tetragonal Mg3HfPd12 (space group P4/mmm, No. 123)
functional: r2SCAN
Drude plasma frequency: 4.21 eV
rms electron group velocity at EF: 3.57 ×10⁵ m/s
λ × ρ0: 12.9 ×10⁻¹⁶ Ω m²
minimum plasma energy ħω_p: 3.46 eV
plasma frequency along the direction where it is highest: 4.54 eV
product of bulk resistivity and mean free path (ρ0λ) along the optimal axis: 11.1 ×10⁻¹⁶ Ω m²

monoclinic Tl3PbPu2S6 (space group C2/m, No. 12)
functional: r2SCAN+rVV10
mean Bader atomic volume of thallium: 30.1 Å³
mean Bader atomic volume of lead: 24.4 Å³
mean Bader atomic volume of plutonium: 19.7 Å³
mean Bader atomic volume of sulfur: 28.2 Å³

orthorhombic Na3Cu4S4 (space group Pbam, No. 55)
functional: r2SCAN
PDOS(EF) of copper 3d orbitals per eV per atom of Cu: 0.38
PDOS(EF) of sulfur 3p orbitals per eV per atom of S: 0.39

chalcopyrite silver gallium sulfide (space group I-42d, No. 122)
functional: AMSET without the carriers' screening of phonons (r2SCAN's bands fitted to HSE06's, with spin-orbit coupling)
ratio of POP to total scattering rate for electrons in the pristine crystal at room temperature: 85 %
ratio of the maximum n-type power factor along the best axis to the worst-axis power factor at the same carrier concentration (AMSET, 300 K): 1.0
maximum n-type power factor along the best axis at room temperature (AMSET): 3.1 μW/(cm K²)
electrical conductivity at an electron concentration of 10¹⁹ cm⁻³ and 300 K (AMSET): 227 S/cm
μn from AMSET at room temperature and 10¹⁹ electrons/cm³: 141 cm² V⁻¹ s⁻¹

monoclinic TaVS4 (space group P2/m, No. 10)
functional: r2SCAN+SOC
magnetocrystalline anisotropy (MCA): 0.050 meV per magnetic atom

monoclinic indium antimonide (InSb) (space group C2/m, No. 12)
functional: r2SCAN
mean atomic volume: 27.2 Å3/atom
expt.: InSb (F-43m): volume 33.98 Å³/atom (diffraction)

trigonal Co2Ga2Ge (space group P-3m1, No. 164)
functional: PBEsol
remark: without LO-TO splitting
highest Γ-point phonon frequency: 283 cm^-1

hexagonal Re7CN2 (space group P-6m2, No. 187)
functional: r2SCAN
shear modulus: 158 GPa
tensile modulus: 416 GPa